DFT results

Compound & Space group & Functional & Result & experiment \\
\hline
AgCu2SiS4 & I-42m & DFT-PBEsol & elastic constant C33 102.9 GPa; elastic constant C44 32.95 GPa; Poisson's ratio (Hill average) 0.372; longitudinal speed of sound in a polycrystal 5.180 km/s; transverse speed of sound in a polycrystal 2.336 km/s; elastic Debye temperature 298.3 K & - \\
α-Tl & - & DFT (LDA) & elastic constant C33 67.3 GPa; elastic constant C44 9.3 GPa; elastic constant C66 3.6 GPa & C33 52.8 GPa (single crystal, 300 K, ultrasonic pulse-echo), C44 7.2 GPa (hexagonal, single crystal, 298 K), C66 2.7 GPa (hexagonal, single crystal, 298 K) \\
tetragonal VTbO4 & #141 & DFT-PBE & elastic constant C33 297 GPa; elastic constant C44 44.2 GPa; elastic constant C66 17.2 GPa & C66 13.1 GPa \\
Ba2PdS & R-3m & DFT-PBEsol & elastic constant C33 61.78 GPa; elastic constant C44 26.35 GPa; Poisson's ratio (Hill average) 0.286; longitudinal speed of sound in a polycrystal 3.510 km/s; transverse speed of sound in a polycrystal 1.922 km/s; elastic Debye temperature 199.6 K & - \\